Calculated properties

With r2SCAN, we obtain for PdAuF4(11-1) (space group C2/c) (outermost layer a half layer of F, subsurface F and F) an electron work function of 7.09 eV. Calculations on NaCaLuF6 (space group P3) with PBEsol (remark: doubtful) yield an orientationally averaged effective hole mass (harmonic average) of 6.022 m₀. Calculations on EuGa2Sb2O7 (space group R32) with r2SCAN yield an E_VBM − E_VBM(opposite spin) of 3.51 eV and an onset of opposite-spin states above the bottom of the conduction band of 0.03 eV. Calculations on C2H5N3O3 (space group Cc) with DD-PBE0 yield a computed band-gap energy of 6.53 eV. With r2SCAN, we obtain for Co2Al4O9 (space group P-3c1) (temperature: 300) a lattice thermal conductivity along the c axis at 300 K (BTE, r2SCAN) of 38.27 W/(m K). With r2SCAN, we obtain for Ba2B12H12 (space group Fm-3) an average net Bader charge per Ba atom of 1.43 e, an average net Bader charge per B atom of 0.46 e and an average net Bader charge per H atom of -0.69 e. With PBEsol, we obtain for TlLaCu2Cl6 (space group R-3) a mass density of 3.819 g/cm3, an average distance from each atom to its closest neighbor of 2.359 angstrom, a cell parameter a of 6.818 angstrom, a cell parameter along the c axis of 22.13 angstrom and a mean nearest-neighbour (NN) distance of copper for a coordination number of 6 of 3.075 angstrom. With r2SCAN, we obtain for Nb8Co2RhSb4 (space group I-42m) a DOS at EF with SOC of 0.71 per eV per atom. With PET-OMAD-S (machine-learned potential), we obtain for ordered Zn0.2Hg0.8S (space group P3m1) (remark: without LO-TO splitting) a maximum zone-center phonon frequency (no LO-TO splitting) of 321 cm⁻¹. With r2SCAN, we obtain for Mg4PtAu (space group R-3m) a bare Drude plasma energy of 6.16 eV, a smallest principal value of unscreened ħω_p of 5.94 eV, a lowest plasmon energy ħω_pl of 8.04 eV, a plasmonic quality factor −ε1/ε2 at 633 nm of 1.3, a solar absorptance of an opaque sample of 24 % and a visible transmittance T_vis at a film thickness of 10 nm of 28 %. Calculations on Ca6TeSe5 (space group C2/m) with r²SCAN+rVV10 yield a C11 of 95.5 GPa, a C12 of 25.5 GPa, a C13 of 32.7 GPa, a C22 of 95.3 GPa, a C23 of 32.5 GPa and a C33 of 88.6 GPa. With band alignment in G0W0 (on r²SCAN's bands), we obtain for K2Zn21Se22(001) (space group P-4m2) a surface G₀W₀ ionisation potential (IP) of 2.68 eV and a depth of the G0W0 quasiparticle conduction band edge below the vacuum level of -0.05 eV. Calculations on δ-Ce11O20 with r2SCAN yield an atomic volume of 14.7 A^3/atom. As measured, it has a volume of 14.75 Å³/atom (diffraction). With r2SCAN, we obtain for Y4AuSe2S (space group P2/m) a worst-axis resistivity scaling figure of merit ρ0 × λ of 30.9 ×10⁻¹⁶ Ω m². With r²SCAN+rVV10, we obtain for WC(10-11) with a RuB2(110) overlayer a work of separation of 5.04 J/m², a d_min (film–substrate) of 1.65 angstrom and a work function difference (RuB2 minus WC) of 1.19 eV. Calculations on ordered Si0.5Ge0.3Sn0.2 (space group Cm) (-0.75% [001] uniaxial strain) with GFN1-xTB (tight binding) yield an atomic volume of 24.1 A^3/atom.